Compound & Space group & System & Functional & Remark & Result & measured \\
\hline
ordered Zr0.5Ti0.5O2 & Pc, no. 7 & - & DD-r²SCANH with spin-orbit coupling & - & theoretical electronic band gap 5.0 eV & Zr0.5Ti0.5O2 (alloy, Pbcn): band gap = 3.65 eV (diffuse reflectance at room temperature) \\
Pt2Ru & P6_3/mmc, no. 194 & - & DFT (r2SCAN) & - & G-modulus 99 GPa; modulus of elasticity 266 GPa & - \\
SnHf3O8 & P2, no. 3 & Hf(i) & r²SCAN with HSE06 band edges & further charges may be stable & zero-phonon transition energy for hole capture by the q = +2 defect 2.75 eV; lattice relaxation energy for hole capture by the +2 charge state 1.09 eV; mean phonon energy Eph for capture of a hole by the +2 charge state 65 meV; S (Huang–Rhys, lower bound) for h⁺ capture at q = +2 16.8; crossing-point barrier for nonradiative multiphonon hole capture by the center in charge state +2 0.63 eV; photoluminescence peak energy for radiative recombination of a valence-band hole with the defect in charge state +2 1.66 eV & - \\
ordered Ga0.25Al0.75P & P-43m, no. 215 & P(i), at the defect's most favorable μ limit & r²SCAN with HSE06 band edges & - & defect formation enthalpy with the Fermi energy at midgap 3.64 eV & - \\
Sm2SiO4Te & Pbcm, no. 57 & - & DFT (r2SCAN) & - & volume per atom 15 Å³ per atom & volume = 15.22 Å³/atom (diffraction) \\
Ba2Te2O5 & Pm, no. 6 & - & hybrid DFT (HSE06) & - & theoretical min. direct gap 1.77 eV; theoretical electronic band gap Eg with SOC included 1.52 eV; theoretical SOC-corrected minimum direct gap 1.81 eV & - \\
a-TiWSiNbOx (Ti:W:Si:Nb = 51:22:15:12) & - & - & r²SCAN+rVV10 & a learned potential made the glass; this method failed its lab check; its conductivities tend to be low & kAF (T = 600 K) 0.984 W m⁻¹ K⁻¹ & - \\
AuBiO2 & C2/m & - & DFT (r2SCAN) & - & theoretical widest DOS gap near the Fermi level EF 1.375 eV; theoretical ε(lowest unoccupied) − ε(highest occupied) 1.375 eV & - \\
Rb2As3 & Fmmm, no. 69 & positive charge carriers (holes) & HSE06 + SOC & - & peak τ-scaled power factor σS²/τ at 300 K 3.4 ×10¹⁰ W/(m K² s); peak τ-scaled power factor σS²/τ at 600 K 8.9 ×10¹⁰ W/(m K² s); peak τ-scaled power factor σS²/τ at 900 K 14 ×10¹⁰ W/(m K² s) & - \\
monoclinic ZrO2 & P2_1/c, no. 14 & Hf(Zr)-Ge(Zr) pair & hybrid DFT (HSE06) & - & metastable (0/−1) CTL above the VBM 3.95 eV; metastable (0/−1) CTL below the CBM 1.26 eV; metastable (−1/−2) CTL above the VBM 3.46 eV; metastable (−1/−2) CTL below the CBM 1.75 eV & - \\
Sn2GeTe3 & P-3m1, no. 164 & - & r²SCAN+rVV10 & - & occupation n_5s per Sn atom 1.9; centroid of the occupied Sn 5s PDOS (E_VBM = 0) -6.74 eV; occupation n_5p per Sn atom 2.0; occupation n_4s per Ge atom 1.9; centroid of the occupied Ge 4s PDOS (E_VBM = 0) -7.95 eV; occupation n_4p per Ge atom 2.1 & - \\
BaMo3(OH)S3 & P21/m & - & a learned potential, on slabs that it relaxed and DFT didn't & - & area-weighted surface energy of the Wulff shape (MLIP-relaxed slabs, no DFT relaxation) 0.45 J/m²; area fraction of the dominant facet family in the Wulff shape (MLIP-relaxed slabs, no DFT relaxation) 35 %; equilibrium morphology flatness from MLFF-optimised slabs without DFT re-optimisation 1.15; equilibrium morphology elongation (slabs optimised with an ML potential, not with DFT) 3.36; sphericity of the equilibrium crystal shape from slabs relaxed with a machine-learning potential rather than DFT 0.75 & - \\
Ga3Sr2Ba2 & C2/m, no. 12 & - & DFT (r2SCAN) & - & D(EF) 0.59 per eV per atom & - \\
V4La11O26 & P-1, no. 2 & - & DFT (r2SCAN) & - & ΔEf -3.5 eV/atom & - \\
PtCo5 & Amm2, no. 38 & - & DFT (r2SCAN) & - & average partial charge on cobalt by Bader partitioning 0.15 e; average partial charge on platinum by Bader partitioning -0.74 e & - \\
Ti4CrC2N3 & R3m & S substituting for N (site 1 of 3), 1 in 12 & MACE-MPA-0 (machine-learned potential) & - & ΔE_sub 1.4 eV & - \\
C11H16O6 & P21 & - & r²SCAN+rVV10 & - & electron DOS effective mass 4.3 mₑ; CB effective density of states at 300 K 2.2e+20 cm^-3; energy of the next conduction band above the lowest one 0.20 eV; hole eff. mass 6.5 mₑ; m*_DOS,h 7.4 mₑ; 300 K effective density of valence-band states NV 5.1e+20 cm^-3 & - \\
NiMoCaP2 & I-4m2, no. 119 & - & DFT (r2SCAN) & - & G-modulus 35.9 GPa; modulus of elasticity 93.5 GPa; Poisson's coefficient ν 0.30; ρ 4.96 g/cm3; modulus of hydrostatic compression 66.9 GPa; universal anisotropy 3.1 & - \\
YP3O9 & Cc, no. 9 & - & DFT (r2SCAN) & signs depend on the cell's orientation & linear EO (Pockels) coefficient r51 0.18 pm/V; linear EO (Pockels) coefficient r53 0.17 pm/V; linear EO (Pockels) coefficient r62 0.12 pm/V; linear EO (Pockels) coefficient r31 0.01 pm/V & - \\
In0.3125Al0.4375Ga0.25N/In0.1875Ga0.8125N on ZnO(0001) & - & - & HSE06 + SOC & - & theoretical band gap of In0.3125Al0.4375Ga0.25N 2.770 eV; theoretical band gap of In0.1875Ga0.8125N 2.402 eV & - \\
TiMgBi2O6 & R3, no. 146 & - & DFT (r2SCAN) & - & net magnetization 0.0 μB per atom & - \\
CrNbP & P-62m, no. 189 & - & PBEsol+DMFT & - & largest paramagnetic-state d-shell local moment at long times 0.416 μ_B; highest instantaneous on-site magnetic moment of the d electrons 1.970 μ_B; ratio of the quasiparticle effective mass to the band mass 1.352 & - \\
SnPtBa2 & P2_1/m, no. 11 & - & DFT (r2SCAN) & - & CIELAB lightness 69; a* -1; color parameter b* 1; chroma C* 1 & - \\
HfSb & P6_3/mmc, no. 194 & - & DFT (r2SCAN) & - & product of resistivity and electron mean free path along the least favourable axis 33.4 ×10⁻¹⁶ Ω m² & - \\